With PBE, we obtain for Ni2Hf3Ta2O13 (No. 6) an average volume per atom of 14.2 A^3/atom.

With r2SCAN+rVV10, we obtain for BPO4 (boron phosphate) (No. 218) an average volume per atom of 12.8 A^3/atom. Experimentally, BPO4 (P3121) has a volume of 9.48 Å³/atom (diffraction).

With SevenNet-l3i5 (machine-learned potential), we obtain for BAlN2 (No. 115) an average volume per atom of 8.2 A^3/atom.

With r2SCAN, we obtain for LiTiPtIn (No. 216) a calculated density of 9.56 g cm⁻³, an energy relative to competing phases of -63 meV atom⁻¹ and an atomization energy per atom of 4.34 eV per atom.

Calculations on Ba2CuTeO6 (No. 12) with r2SCAN yield a calculated minimum vertical gap between the valence and conduction bands of 1.15 eV.

With r2SCANh, we obtain for Li3Zn2SbO6 (C2/m) a calculated minimum vertical gap between the valence and conduction bands of 4.57 eV, a calculated density of 5.37 g cm⁻³ and an energy relative to competing phases of 12 meV atom⁻¹.

Calculations on WPt (P4/mmm) with PBE yield a ΔH_f of -0.17 eV per atom.

Calculations on Ga2Se3 (gallium(III) selenide) (No. 160) with r2SCAN+rVV10 yield a maximum eigenvalue of the hole effective-mass tensor of 7.91 m_e, a splitting between the top two valence bands at the VBM of 0.52 eV, a smallest vertical gap to the next band up among states near the conduction band edge of 0.90 eV, a minimum splitting between the top two valence bands near the VBM of 0.24 eV and an average in-plane m_h* of 0.41 m_e.

Calculations on Cd8Te7Cl2 (No. 8) with r2SCAN+rVV10 yield an electron effective mass for density of states calculations of 0.16 m_e, a minimum directional electron effective mass of 0.16 m_e, an electron effective mass in the heaviest direction of 0.18 m_e, a vertical energy gap from the conduction band edge to the next band up of 0.99 eV, a valence-band DOS effective mass of 1.17 m_e and a smallest principal effective mass of holes of 0.31 m_e.

With PBEsol, we obtain for SrIn3Sn (No. 107) an average volume per atom of 29.5 A^3/atom.

With r2SCAN, we obtain for Zn2AlSbN4 (No. 7) a calculated density of 5.71 g cm⁻³, an energy relative to competing phases of 23 meV atom⁻¹ and an atomization energy per atom of 3.93 eV per atom.

With r2SCAN, we obtain for TlP2N3F2 (Fdd2) a ΔH_f of -1.24 eV per atom.

Calculations on MgGe14MoO32 (No. 65) with r2SCAN+rVV10 yield a bulk modulus of 245 GPa.

With r2SCAN, we obtain for KNbN2 (No. 92) a calculated density of 3.57 g cm⁻³, an energy relative to competing phases of -234 meV atom⁻¹ and an atomization energy per atom of 5.22 eV per atom.

Calculations on KSrP (No. 62) with r2SCAN+rVV10 yield a Fröhlich coupling constant for electrons of 1.08, a large electron polaron binding energy of 31.9 meV, a Fröhlich coupling constant for holes of 2.61, a large-polaron binding energy E_p (holes) of 78.6 meV, a mean LO-phonon energy E_LO of 29 meV and a total (electronic + ionic) dielectric constant used for polaron modeling of 10.9.

With r2SCAN, we obtain for a rocksalt cadmium selenide(100) slab an E_surf of 0.33 J/m^2.

Calculations on LiVO3 (C2/m) with r2SCAN+U yield a net magnetization of 0.00 μB per atom.

Calculations on diamond cubic tin (+1% biaxial strain in (001), no Poisson relaxation) with r2SCAN (remark: without LO-TO splitting) yield an ω_max(Γ) of 184 cm⁻¹. In the lab, Sn (diamond cubic (alpha-Sn), Fd-3m) shows a highest zone-centre phonon of 198 cm⁻¹ (film, 300 K, Raman spectroscopy).

With PBE, we obtain for monoclinic sodium antimony disulfide a ΔH_f of -0.69 eV per atom.

With r2SCAN, we obtain for A15 V3Au a density of states within about 0.2 eV of the Fermi energy of 1.628 states/eV per atom.

With r2SCAN+U, we obtain for MnVO3 (Cc) (remark: the magnetic order is undecided) a largest local moment of 4.10 μ_B, a saturation magnetisation μ_0M_s of 0.22 T and an energy by which FM order is favored over the best competing order of -0.9 meV per magnetic atom.

Calculations on Li3ScF6 (No. 165) with PBE0 yield a net magnetization of 0.00 μB per atom.

With PBE, we obtain for HgZnSe2 (R3m) a ΔH_f of -0.45 eV per atom.

With PBEsol, we obtain for InScAl2N4 (No. 166) a calculated band gap of 1.48 eV.

Calculations on ordered Na0.5Li1.5S (No. 11) (start: r²SCAN) with GW (G0W0 from r2SCAN) yield a calculated band gap of 5.83 eV.

With r2SCAN+rVV10, we obtain for KYGeS4 (No. 11) a calculated band gap of 2.46 eV. Measurements on KYGeS4 (monoclinic) find a band gap of 3.15 eV.

With PET-MAD-S 1.6 (machine-learned potential), we obtain for La2In3Sn2Pb (No. 47) a wavenumber of the lowest-lying optical phonon at the Brillouin zone centre (negative if imaginary) of 40.13 cm⁻¹.

Calculations on Mn4Si7 (P-4c2) with r2SCAN yield an average volume per atom of 11.7 A^3/atom. In the lab, it shows a volume of 12.12 Å³/atom (diffraction).

With LDA, we obtain for rutile-type iridium oxide a calculated band gap of 0.00 eV. Experiment gives it a band gap of 0 eV (rutile, metallic, no gap).

Calculations on Li2PtGa (No. 216) with PET-OMAD-S (machine-learned potential) yield a G_VRH of 32.78 GPa, a Hill-averaged Young's modulus of 87.36 GPa, an elastic constant C11 of 104.2 GPa, an elastic constant C12 of 78.38 GPa, an elastic constant C44 of 60.00 GPa and a ν_H of 0.333.

Calculations on Ag2TeBr6 (No. 148) with HSE06 yield a calculated minimum vertical gap between the valence and conduction bands of 2.93 eV.

With rev-vdW-DF2, we obtain for β-titanium trichloride a net magnetization of 0.00 μB per atom.